DFT results

| Formula | Space group | System | Theory | Result | lab value |
|---|---|---|---|---|---|
| lead chloride (PbCl₂) | Fm-3m | - | r²SCAN+rVV10, harmonic | upper edge divided by lower edge of the lowest-frequency gap in the r2SCAN phonon spectrum (set to 1 without a gap) 1; ZPVE (r²SCAN) 20.5 meV per atom; S_vib(298 K, r2SCAN) 135.3 J/(mol K) | PbCl2 (Pnma): standard entropy = 136 J/(mol K) (298.15 K) |
| D022 HfAl₃ | I4/mmm | - | PBEsol, quasi-harmonic to first order, at constant pressure | isobaric heat capacity C_p at room temperature (PBEsol) 92.4 J/(mol K) | - |
| ScBO₃ | R-3c | - | a learned potential, harmonic, at constant volume, on a structure that the potential relaxed and DFT didn't | harmonic heat capacity at 298 K by a learned potential 76.5 J/(mol K) | - |
| T′-phase Sm₂CuO₄ | - | - | a learned potential, quasi-harmonic to first order, at constant pressure, on a structure that the potential relaxed and DFT didn't | C_p at room temperature (MLIP) 148.4 J/(mol K) | heat capacity = 152 J/(mol K) (298 K, low-temperature calorimetry of Holubar et al.) |
| potassium sodium selenide (KNaSe) | Pnma | element: K | a learned potential, harmonic, on a structure that the potential relaxed and DFT didn't | MLIP ratio of the top to the bottom of the first phonon gap (1 if gapless) 1; ZPE (MLIP) 23.6 meV per atom; MLIP vibrational entropy S_vib at 298 K 118.5 J/(mol K); potassium phonon band centre from a machine-learned interatomic potential 111 cm-1; single-axis rms vibrational amplitude of potassium at 298 K with a machine learning interatomic potential 0.147 Å | - |
| rock-salt SrO | Fm-3m | - | DFT (PBEsol) | mean linear thermal expansivity at room temperature 12.80 ×10⁻⁶ K⁻¹; mean Gruneisen parameter ⟨γ⟩ (300 K) 1.639; isobaric heat capacity at room temperature 45.74 J/(mol K); S(298.15 K) 54.68 J/(mol K) | linear thermal expansion coefficient = 13.5 10⁻⁶/K (cubic, 293 to 923 K), Grüneisen parameter = 1.68 (NaCl structure, from thermal data), heat capacity = 45 J/(mol K) (298 K), standard entropy = 54.4 J/(mol K) (298 K) |
| YPb₃ intermetallic | Pm-3m | - | DFT (PBEsol) | lowest optical-branch frequency at the BZ center (negative for an imaginary mode) 67.83 cm-1; mean linear thermal expansivity at room temperature 19.70 ×10⁻⁶ K⁻¹; mean Gruneisen parameter ⟨γ⟩ (300 K) 2.227; isobaric heat capacity at room temperature 104.40 J/(mol K); S(298.15 K) 219.56 J/(mol K) | - |
| K₂Pb₂Ge₂O₉ | Cmcm | - | r²SCAN, harmonic, at constant volume | C_V(298 K) from r2SCAN harmonic phonons 296 J/(mol K) | - |
| Al₂TeS₂ | I4₁md | - | a learned potential, harmonic, at constant volume, on a structure that the potential relaxed and DFT didn't | harmonic heat capacity at 298 K by a learned potential 107.0 J/(mol K) | - |
| B2 IrAl | - | - | DFT (PBEsol) | mean linear thermal expansivity at room temperature 7.688 ×10⁻⁶ K⁻¹; mean Gruneisen parameter ⟨γ⟩ (300 K) 2.070; isobaric heat capacity at room temperature 45.42 J/(mol K); S(298.15 K) 54.46 J/(mol K) | - |
| sodium gold antimonide (Na₅AuSb₂) | R-3m | - | r²SCAN+rVV10, harmonic | upper edge divided by lower edge of the lowest-frequency gap in the r2SCAN phonon spectrum (set to 1 without a gap) 1.05; ZPVE (r²SCAN) 21.5 meV per atom; S_vib(298 K, r2SCAN) 347.2 J/(mol K); C_V(298 K) from r2SCAN harmonic phonons 193.6 J/(mol K) | - |
| sodium nitride (NaN₃) | I4/mcm | element: Na | PBEsol, harmonic, at constant volume | constant-volume heat capacity at 298 K (PBEsol, harmonic approximation) 71.6 J/(mol K) | NaN3 (R-3m): heat capacity = 76.6 J/(mol K) (298.15 K, evaluated compilation) |
| D022 NbAl₃ | I4/mmm | - | r²SCAN, quasi-harmonic to first order, at constant pressure, with the electrons' part, if any | constant-pressure heat capacity C_p at room temperature computed with the r2SCAN functional 88.0 J/(mol K) | - |
| La3Lu4YO12 | Pm | - | PBEsol, quasi-harmonic to first order, at constant pressure, with the electrons' part, if any | isobaric heat capacity C_p at room temperature (PBEsol) 424 J/(mol K) | - |
| manganese tin oxide (MnSnO₄) | P2/c | - | PET-OMat, quasi-harmonic to first order, at constant pressure (on a structure that the potential relaxed and DFT didn't) | C_p at room temperature (MLIP) 112.8 J/(mol K) | - |
| Sb₂SiO₅ | P2₁/c | - | a learned potential, harmonic, at constant volume, on a structure that the potential relaxed and DFT didn't | harmonic heat capacity at 298 K by a learned potential 140.8 J/(mol K) | - |
| lithium cobalt fluoride (LiCoF₄) | P2₁/c | - | harmonic phonons (r²SCAN+U, with PBEsol+U's Born charges) | ratio of upper to lower edge of the lowest phonon band gap (r2SCAN+U, 1 if no gap) 1; vibrational zero-point energy at the r2SCAN+U level 56.1 meV per atom; S_vib (298 K, r2SCAN+U) 127.8 J/(mol K); vibrational heat capacity C_v at 298 K from r2SCAN+U harmonic phonons 123.0 J/(mol K) | - |
| NiCuAl intermetallic | Imm2 | - | PET-OMAD-S (machine-learned potential) | lowest optical-branch frequency at the BZ center (negative for an imaginary mode) 170.3 cm-1; mean linear thermal expansivity at room temperature 12.87 ×10⁻⁶ K⁻¹; mean Gruneisen parameter ⟨γ⟩ (300 K) 1.823; isobaric heat capacity at room temperature 69.66 J/(mol K); S(298.15 K) 84.75 J/(mol K) | - |
| Ru₂ZrIn intermetallic | Fm-3m | - | PBEsol, harmonic, at constant volume | constant-volume heat capacity at 298 K (PBEsol, harmonic approximation) 94.8 J/(mol K) | - |
| α-GeTe | R3m | at 3 GPa | DFT (PBEsol) | S(298.15 K) 85.64 J/(mol K) | GeTe (R3m) at ambient pressure: standard entropy = 89.2 J/(mol K) (298 K) |
| SmPdP | P63/mmc | - | PBEsol, quasi-harmonic to first order, at constant pressure, with the electrons' part, if any | isobaric heat capacity C_p at room temperature (PBEsol) 72.0 J/(mol K) | - |
| Ba₄HgGa intermetallic | P4/mmm | - | a learned potential, harmonic, on a structure that the potential relaxed and DFT didn't | MLIP ratio of the top to the bottom of the first phonon gap (1 if gapless) 1; ZPE (MLIP) 12.4 meV per atom; MLIP vibrational entropy S_vib at 298 K 331.2 J/(mol K) | - |
| HfGeO₄ | I4₁md | - | DFT (PBEsol) | average ε_∞ 4.772; mean linear thermal expansivity at room temperature 4.308 ×10⁻⁶ K⁻¹; mean Gruneisen parameter ⟨γ⟩ (300 K) 0.975; isobaric heat capacity at room temperature 112.56 J/(mol K); S(298.15 K) 111.54 J/(mol K); static refractive index n(0) averaged over directions 2.184 | - |
| lutetium iridium boride (LuIr₂B₂) | Fddd | - | a learned potential, harmonic, on a structure that the potential relaxed and DFT didn't | MLIP ratio of the top to the bottom of the first phonon gap (1 if gapless) 1.35; ZPE (MLIP) 52.6 meV per atom; MLIP vibrational entropy S_vib at 298 K 142.0 J/(mol K) | - |
| TlYSe2 | R-3m | - | DFT (PBEsol) | isobaric heat capacity at room temperature 99.56 J/(mol K); S(298.15 K) 180.36 J/(mol K); static refractive index n(0) averaged over directions 2.943 | - |
| strontium iron arsenide (SrFe₂As₂) | Fmmm | - | DFT (PBEsol) | mean linear thermal expansivity at room temperature 12.34 ×10⁻⁶ K⁻¹; mean Gruneisen parameter ⟨γ⟩ (300 K) 1.183; isobaric heat capacity at room temperature 118.30 J/(mol K); S(298.15 K) 153.35 J/(mol K) | - |
| rock-salt YSe | Fm-3m | - | DFT (PBEsol) | mean linear thermal expansivity at room temperature 13.08 ×10⁻⁶ K⁻¹; mean Gruneisen parameter ⟨γ⟩ (300 K) 1.982; isobaric heat capacity at room temperature 49.52 J/(mol K); S(298.15 K) 74.90 J/(mol K) | - |
| Sr3Mg3CuHg2 | P-62m | - | PBEsol, quasi-harmonic to first order, at constant pressure, with the electrons' part, if any | isobaric heat capacity C_p at room temperature (PBEsol) 230.4 J/(mol K) | - |
| rock-salt CsF | - | - | DFT (PBE) | mean linear thermal expansivity at room temperature 43.54 ×10⁻⁶ K⁻¹; mean Gruneisen parameter ⟨γ⟩ (300 K) 1.925; isobaric heat capacity at room temperature 52.54 J/(mol K); S(298.15 K) 97.12 J/(mol K) | linear thermal expansion coefficient = 32 10⁻⁶/K (295 K), Grüneisen parameter = 1.49 (NaCl structure, 298 K, thermal expansion data), heat capacity = 50.66 J/(mol K) (B1, 298 K), standard entropy = 92.8 J/(mol K) (298 K) |
| ScAg₂Al intermetallic | Fm-3m | - | DFT (PBEsol) | lowest optical-branch frequency at the BZ center (negative for an imaginary mode) 99.07 cm-1; mean linear thermal expansivity at room temperature 14.76 ×10⁻⁶ K⁻¹; mean Gruneisen parameter ⟨γ⟩ (300 K) 2.063; isobaric heat capacity at room temperature 98.28 J/(mol K); S(298.15 K) 150.16 J/(mol K) | - |
| Al2SiCN2 | P63mc | - | a learned potential, harmonic, on a structure that the potential relaxed and DFT didn't | MLIP ratio of the top to the bottom of the first phonon gap (1 if gapless) 1.09; ZPE (MLIP) 103.8 meV per atom; MLIP vibrational entropy S_vib at 298 K 55.8 J/(mol K) | - |
| Zr3Mo2Al3B | P63/mcm | - | a learned potential, quasi-harmonic to first order, at constant pressure, on a structure that the potential relaxed and DFT didn't | C_p at room temperature (MLIP) 198.0 J/(mol K) | - |